DFT results

With DFT-r2SCAN, we obtain for N4 Na1 Sc1 Ti2 (R3̄m) an E_f of -1.67 eV atom⁻¹.
Calculations on pilsenite (Bi4Te3) (R-3m) with r2SCAN, with a core hole yield a site-averaged tellurium 3d5/2 XPS binding energy calculated with a core hole of 572.95 eV and a largest Te 3d5/2 core-level shift between any two sites of 0.15 eV.
With DFT-r2SCAN, we obtain for Hf3Te2 (I4/mmm) a mass density of 10.20 g/cm3, an E_hull (compound itself excluded from the hull) of -41 meV atom⁻¹, a cohesive energy of 5.42 eV atom⁻¹ and an electronic density of states at the Fermi level N(E_F) of 0.37 per eV per atom.
With DFT-r2SCAN, we obtain for As1 Bi1 O4 (I4₁/amd) a volume per atom of 14.2 Å3/atom. Measurements on As1 Bi1 O4 (P21/c) find a volume of 13.35 Å³/atom (diffraction).
Calculations on C1 Ca1 O3 (P2₁2₁2₁) with DFT-r2SCAN yield a bulk modulus B_0 of 65 GPa. Experiment gives C1 Ca1 O3 (calcite, R-3c) a bulk modulus of 76.8 GPa (isotropic polycrystalline average).
Calculations on Au1 Ga2 (Fm3̄m) with DFT-r2SCAN yield a density of states within about 0.2 eV of the Fermi energy of 0.292 states/eV per atom, a mean Fermi speed of 11.58 10⁵ m/s, a G_VRH of 18.43 GPa, a Young's modulus (Voigt–Reuss–Hill average) of 51.59 GPa, an elastic modulus C11 of 99.96 GPa and an elastic modulus C12 of 78.19 GPa.
Calculations on B1 Ta2 (P3̄m1) with DFT-r2SCAN yield a volume per atom of 14.5 Å3/atom. Experimentally, B1 Ta2 (I4/mcm) has a volume of 13.56 Å³/atom (diffraction).
With DFT-r2SCAN, we obtain for Ca2Pt6B3 (P-6m2) a mass density of 13.07 g/cm3, a cohesive energy of 5.87 eV atom⁻¹ and an electronic density of states at the Fermi level N(E_F) of 0.31 per eV per atom.